First-principles data

When Th2PuO6 (space group P-3m1) is calculated with r²SCAN+U, the μ_0M_s is 0.37 T.
We ran DFT (r2SCAN) on a (10-10)-oriented hexagonal Zn<sub>3</sub>Cu<sub>2</sub>AuHf<sub>3</sub> surface (space group P-62m) (slab thickness = 12.0 Å) and found that its average nearest-neighbor distance is 2.584 angstrom, its z<sub>max</sub> − z<sub>min</sub> of the slab's atomic positions is 10.57 angstrom and its closest atom–atom distance is 2.481 angstrom.
When hexagonal Sn<sub>2</sub>Ga<sub>3</sub>IrLa<sub>3</sub> (space group P-62m) is calculated with DFT (r2SCAN), the shear modulus is 35.1 GPa, the elastic modulus is 88.7 GPa, the Poisson's ratio is 0.26, the calculated density is 7.85 g cm⁻³, the bulk modulus under hydrostatic loading is 61.2 GPa and the universal anisotropy index A^U is 1.2.
When cubic AuPt<sub>3</sub> (space group Pm-3m) is calculated with DFT (r2SCAN), the total DOS at the Fermi energy calculated with SOC is 0.82 per eV per atom.
We ran DFT (r2SCAN) on dolomite CaMg(CO3)2 (space group R-3) (at 300 K) and found that its median phonon MFP for thermal transport is 18 nm, its median v<sub>g</sub> of heat-carrying phonons is 3.8 km s⁻¹ and its median lifetime of heat-carrying phonons is 4.3 ps.
When tetragonal IrTbSi<sub>3</sub> (space group I4mm) is calculated with r²SCAN + SOC (remark: The undoped crystal's own electrons and holes change the coefficient by 10 μV/K or more up to 10²¹ per cm³ at 300 K, up to 10²¹ at 600 K and up to 10²¹ at 900 K, and the second set's often at heavier doping and lower temperature too. Those values hang on the overlap, and on giving electrons and holes the same relaxation time. In the DFT code and without spin-orbit coupling, HSE06 gives these bands no gap), the undoped Seebeck coefficient at room temperature is 2 μV K⁻¹, the undoped Seebeck coefficient at 600 K is 4 μV K⁻¹ and the undoped Seebeck coefficient at 900 K is 5 μV K⁻¹.
We ran r²SCAN+rVV10 on rock-salt LaBi(100) grown on cubic ZnSe(110) (remark: this method failed a lab check: work of separation) and found that its work per unit area to separate the interface into two free surfaces is 0.443 J/m².
We ran hybrid DFT (HSE06) on Bi<sub>Sb</sub> in trigonal Au<sub>2</sub>Ca<sub>2</sub>PSb (space group P3m1) (1 out of 9) (remark: doubtful) and found that its electronic density of states near the Fermi level (within about 0.4 eV) is 0.134 states/eV per atom.
When monoclinic C<sub>7</sub>H<sub>15</sub>N<sub>3</sub>O<sub>5</sub> (space group P2<sub>1</sub>) is calculated with r²SCAN+rVV10, the d<sub>NN</sub>(H–O) is 0.97 angstrom, the d<sub>NN</sub>(H–N) is 1.02 angstrom, the d<sub>NN</sub>(C–H) is 1.09 angstrom and the d<sub>NN</sub>(C–O) is 1.23 angstrom.
When hexagonal Ir<sub>2</sub>LaP (space group P6<sub>2</sub>22) is calculated with DFT (r2SCAN), the average interband ε₂ between 800 and 2500 nm is 18.
We ran r²SCAN shifted to the HSE06 gap on Ag2GaBSe4 (space group I-4) and found that its ordinary index n<sub>o</sub> at 589 nm (E ⊥ c) is 3.06 and its n (E ∥ c, λ = 589 nm) is 3.03.
When tetragonal InIr<sub>4</sub>Sr<sub>2</sub>Ge<sub>3</sub> (space group P-4m2) is calculated with DFT (r2SCAN), the unscreened intraband plasma energy is 3.62 eV, the minimum unscreened ħω_p over polarizations is 2.73 eV, the first (lowest) plasmon energy is 13.87 eV, the LSPR quality factor −ε′/ε″ (λ = 633 nm) is 0.11, the solar absorptance at zero transmittance is 43 % and the daylight transmission at 10 nm thickness is 26 %.
When orthorhombic HgMgS<sub>2</sub> (space group Pna2<sub>1</sub>) is calculated with DFT (r2SCAN), the electron m* (∥ c) is 0.22 m0, the conduction-band effective mass along b is 0.23 m0 and the conduction-band effective mass along a is 0.26 m0.
When a (011)-oriented orthorhombic RhCuCaO<sub>4</sub> surface (space group Imma) (top layer half a plane of O, then 2 O and, on the other side, top layer half a plane of O, then O and Cu<sub>2</sub>Rh) is calculated with DFT (r2SCAN), the surface energy averaged over both terminations is 1.47 J/m² and the average isotropic surface stress (positive = tensile) is 1.2 N/m.
We ran DFT (r2SCAN) on BaMgPd2In4 (space group Amm2) and found that its 400–700 nm absorption cross section per volume of a sphere in water in the small-particle limit is 18 μm²/μm³ and its 700–1350 nm absorption cross section per volume of a sphere in water in the small-particle limit is 4.3 μm²/μm³.
We ran hybrid DFT (HSE06) on a (110)-oriented skutterudite iridium triphosphide surface (space group Im-3) (top layer half a plane of P, then 2 P, from the bulk band edges) and found that its E<sub>vac</sub> − E<sub>VBM</sub> is 4.55 eV.
When rhombohedral VTiO<sub>3</sub> (space group R3c) (600 K) is calculated with r²SCAN+U, the phonon frequency at which cumulative κ<sub>lat</sub> reaches 50% of the total is 110 cm^-1 and the phonon frequency at which cumulative κ<sub>lat</sub> reaches 90% of the total is 247 cm^-1.
We ran DFT (r2SCAN) on CoGaAl2 (space group P-3m1) (no spin) and found that its heat of formation is -0.25 eV per atom.
When tetragonal Sn<sub>3</sub>PtPd<sub>4</sub>La<sub>2</sub> (space group P-4m2) is calculated with DFT (r2SCAN), the La-5d N(E<sub>F</sub>) per eV per La atom is 0.69, the La-4f N(E<sub>F</sub>) per eV per La atom is 0.11, the Pd-4d N(E<sub>F</sub>) per eV per Pd atom is 0.27, the Pt-5d N(E<sub>F</sub>) per eV per Pt atom is 0.34, the Sn-5s N(E<sub>F</sub>) per eV per Sn atom is 0.044 and the Sn-5p N(E<sub>F</sub>) per eV per Sn atom is 0.63.
When Fe5Rh4Pt (space group P4/mmm) is calculated with r²SCAN + SOC, the magnetic anisotropy constant K is -4.08 MJ/m³ and the anisotropy energy E<sub>ani</sub> is -0.69 meV per magnetic atom.
We ran DFT (r2SCAN) on cubic IrFeP (space group F-43m) and found that its 400–700 nm absorption cross section per volume of a sphere in water in the small-particle limit is 15 μm²/μm³ and its 700–1350 nm absorption cross section per volume of a sphere in water in the small-particle limit is 4.2 μm²/μm³.
When Ca<sub>Cu</sub> in hexagonal CuCaP (space group P6<sub>3</sub>/mmc) is calculated with hybrid DFT (HSE06) (remark: further charges may be stable), the (+/0) level relative to the valence band maximum is 0.38 eV and the (+/0) level's depth below the conduction band minimum is 0.04 eV.
We ran r²SCAN+rVV10 on Si-Y-Al-O glass (cation ratio Si:Y:Al = 47:31:22) (remark: a learned potential made the glass) and found that its harmonic specific heat at 500 K is 0.759 J/g·K and its harmonic specific heat at 600 K is 0.799 J/g·K.
We ran DFT (r2SCAN) on monoclinic NbTaTi<sub>2</sub>C<sub>4</sub> (space group P2/m) and found that its volume per atom is 10.7 Å^3/atom.
We ran DFT (LDA) on monoclinic SnMgLi<sub>2</sub>S<sub>4</sub> (space group Pc) (remark: doubtful: it includes the strain energy of another functional's geometry) and found that its heat of formation is -1.14 eV per atom.
We ran DFT (LDA) on Cs2KNa3Rb2S4 (space group #42) and found that its effective mass of electrons is 0.27 m0.
When CoRh5Ir6 (space group Immm) is calculated with DFT (r2SCAN), the Co-3d N(E<sub>F</sub>) per eV per Co atom is 1.03, the Rh-4d N(E<sub>F</sub>) per eV per Rh atom is 1.01 and the Ir-5d N(E<sub>F</sub>) per eV per Ir atom is 0.94.
We ran DFT (PBEsol) on post-perovskite magnesium metagermanate (space group Cmcm) and found that its volume per atom is 9.2 Å^3/atom. In the lab, MgGeO3 (C2/c) shows a volume of 10.88 Å³/atom (293 K, diffraction).
We ran DFT (LDA) on monoclinic Sn<sub>3</sub>Ru<sub>2</sub>La<sub>3</sub> (space group C2/m) and found that its electronic density of states near the Fermi level (within about 0.2 eV) is 0.601 states/eV per atom.
When a (001)-oriented tetragonal zirconium oxysulfide surface (space group P4/nmm) (top layer S, then Zr, from the bulk band edges) is calculated with hybrid DFT (HSE06), the E<sub>vac</sub> − E<sub>VBM</sub> is 7.19 eV.
We ran r²SCAN+U on NiGaRhO4 (space group P4122) and found that its mean net atomic charge of Ni from Bader analysis is 1.34 e, its mean net atomic charge of Ga from Bader analysis is 1.91 e, its mean net atomic charge of Rh from Bader analysis is 1.38 e and its mean net atomic charge of O from Bader analysis is -1.16 e.
We ran r²SCAN+rVV10 shifted to the HSE06 gap on monoclinic SrSb<sub>2</sub>F<sub>12</sub> (space group C2) and found that its RI (long-wavelength limit) is 1.44, its high-frequency dielectric constant ε<sub>∞</sub> is 2.07, its index of refraction at 589 nm is 1.45, its Δn (long-wavelength limit) is 0.005, its Δn(589 nm) is 0.005 and its Abbe value is 86.